First-principles data

| crystal | symmetry | case | experiment | method | remark | result |
|---|---|---|---|---|---|---|
| CuAu-ordered InAlAs2 | P-4m2 | - | - | r2SCAN+rVV10 | - | per-axis rms displacement of In atoms from equilibrium at 0 K 0.041 Å; per-axis rms displacement of Al atoms from equilibrium at 0 K 0.053 Å; per-axis rms displacement of As atoms from equilibrium at 0 K 0.042 Å |
| scheelite-type ZrSiO$_{4}$ | - | Si vacancy defect (Vac$_\text{Si}$), under the most favorable growth conditions for the defect | - | r2SCAN with HSE06 band edges | further charges may be stable | midgap formation energy 3.60 eV |
| Ni4Pd | I4/m | - | - | r2SCAN+rVV10 | - | density 9.97 g cm⁻³; E$_{compound}$ − E$_{competing}$ phases 41 meV per atom; cohesive energy E$_{c}$ 4.78 eV/atom; density of states at the Fermi energy 1.17 per eV per atom |
| La$_{4}$AsPTe$_{2}$ | Pmm2 | (001) plane strained biaxially by -1% | - | r2SCAN+SOC | - | calculated band gap 0.0 eV |
| NiCu5Al6 | Cmmm | - | - | r²SCAN | - | number of 3d electrons per nickel atom in filled states 9.0; normalized first moment of the occupied Ni 3d projected density of states about E$_{F}$ -2.82 eV; number of 3d electrons per copper atom in filled states 9.7; normalized first moment of the occupied Cu 3d projected density of states about E$_{F}$ -4.67 eV; number of 3p electrons per aluminum atom in filled states 2.5; normalized first moment of the occupied Al 3p projected density of states about E$_{F}$ -4.96 eV |
| ZnAlAsSe | P3m1 | temperature: 300, grain: 20 | - | HSE | - | lattice contribution to the thermal conductivity at room temperature, maximum over all directions (Boltzmann transport, HSE06) 19.21 W/mK; average isotopically pure lattice thermal conductivity at room temperature (BTE, HSE06) 19.22 W/mK; relative contribution of four-phonon processes to the scattering of heat-carrying modes at room temperature, from the Boltzmann transport equation with HSE06 12.5 %; phonon mean free path at which the normalized cumulative κ$_{L}$ reaches 0.5 (BTE with HSE06, T = 300 K) 120.3 nm; κ$_{L}$ along a at room temperature (HSE06, BTE) 19.21 W/mK; BTE-calculated LTC along the b axis at room temperature using HSE06 19.21 W/mK |
| WC-type VN | - | - | VN (Fm-3m): resistivity = 85 μΩ cm (295 K, handbook value), electron–phonon coupling constant = 0.54 (by McMillan's formula, Coulomb parameter 0.11) | GGA-PBEsol | doubtful | ρ$_{ab}$ (phonon-limited, 300 K) 18.70 μΩ·cm; phonon-limited resistivity along the c axis at room temperature 19.54 μΩ·cm; λ 0.076; electron mean free path (EMFP) at room temperature 31.20 nm |
| ordered Sn$_{0.5}$Ge$_{0.5}$S | P2$_{1}$/c | temperature: 300 | - | r2SCAN+rVV10 | - | c-axis phonon thermal conductivity κ$_{ph}$ at room temperature (Boltzmann transport equation, r²SCAN meta-GGA) 2.46 W/mK |
| Mg$_{2}$ScPd$_{3}$ | P4/mmm | - | - | r²SCAN | - | ΔE$_{f}$ -0.8 eV/atom |
| YBiO$_{3}$ | R3c | substitutional N on the O site (N$_\text{O}$) | - | r2SCAN with HSE06 band edges | further charges may be stable | number of unpaired electrons in the +3 charge state 2; number of unpaired electrons in the +1 charge state 0.00; number of unpaired electrons in the 0 charge state 1; number of unpaired electrons in the -1 charge state 0.00 |
| chalcopyrite TlCuS$_{2}$ | I-42d | - | - | r²SCAN | - | L* 61; CIE 1976 a* coordinate 3; b* value 10; chroma C* 11 |
| NaAgMnBr$_{4}$ | Imma | - | - | HSE | - | calculated lowest direct bandgap 3.57 eV |
| MoBr2Cl3 | P-1 | - | - | r2SCAN+U+rVV10 | - | minimum molybdenum–chlorine bond distance d$_{min}$ 2.27 Å; minimum molybdenum–bromine bond distance d$_{min}$ 2.42 Å |
| Sr$_{2}$NiF$_{7}$ | P2$_{1}$/c | - | - | r2SCAN+U | - | calculated band gap 1.4 eV |
| Li$_{2}$SrGeSe$_{2}$S$_{2}$ | Fmm2 | - | - | r²SCAN | - | mean atomic volume 23 A^3/atom |
| CsHgRuBr$_{6}$ | C2 | - | - | r2SCAN+rVV10 | - | electron band mass 21.00 m₀ |